DFT results

Sr4FeRh2O9 (P321) by r²SCAN+U -> energy above hull 0.0 meV/atom, density 5.85 g/cm³
AlPoBr (P21/c), at 300 K by r²SCAN+rVV10 -> cubic forces at classical thermal displacements percent of harmonic 18, four phonon percent of heat carrying phonons scattering 16, tunnelling percent of conductivity 6
ZrCo3B (Pm-3m) by r²SCAN -> mean spins with what they induce (Co) 0.51 μB
Ba2SrWO6 (C2/m) by r²SCAN (remark: doubtful: the cell and its end members may not have kept one structure) -> energy of mixing from Ba3WO6 and Sr3WO6 in the C2/m structure -65.57 meV/atom
RuOs2Pd4 (C2/m) by HSE -> density of states within about 0.4 eV of the Fermi level 0.736 states/eV per atom, energy of mixing from Os3Pd4 and Ru3Pd4 in the C2/m structure -7.651 meV/atom
Ti4BCl6 (P-421m) by r²SCAN+U -> energy above hull 19 meV/atom, density 2.95 g/cm³
Ta2NbSe4S2 (P3m1) by r²SCAN+rVV10 -> states at the Fermi level 0.46 per eV per atom
LaMgGa4 (P6/mmm) by r²SCAN -> bulk modulus 68 GPa
Zr2Sb (I4/mmm) by PBEsol+SOC -> plasma energy (a) 4.0 eV, plasma energy (c) 2.6 eV
Li2Cd2O3 (C2/m) by r²SCAN shifted to the HSE06 gap -> calculated onset above band gap 0.98 eV, onset of direct absorption at 10 per μm 3.18 eV, direct absorption at 589 nm 0.033 per μm, efficiency of an ideal solar cell 0.5 μm thick by direct absorption 6.6 %
Mn2NiN (P63/mmc) by r²SCAN -> states at the Fermi level per eV per atom of its element (Mn 3d) 0.40, states at the Fermi level per eV per atom of its element (Ni 3d) 0.67, states at the Fermi level per eV per atom of its element (N 2p) 0.20
film of CoAl (110) on C (111) (diamond structure) by r²SCAN+rVV10 with HSE06 band edges -> electron barrier 4.02 eV
Ag3GeTe4 (I-42m) by r²SCAN+rVV10 -> wavelength (dip in reflectance) 580 nm, reflectance (dip in reflectance) 19 %
FeTiF6 (P-1) by r²SCAN+U and HSE06 -> static permittivity 7.3
C32H34N2O2S2 (P-1), at 4.5 GPa by HSE06+D3(BJ) -> volume 7.4 Å³/atom; vs experiment: C32H34N2O2S2 (P-1) at ambient pressure: volume 9.44 Å³/atom (173 K, diffraction)
CaPtBi2 (P4/nmm) by r²SCAN+rVV10 -> reflectance (450 nm) 47 %, reflectance (550 nm) 67 %, reflectance (633 nm) 71 %, reflectance (650 nm) 71 %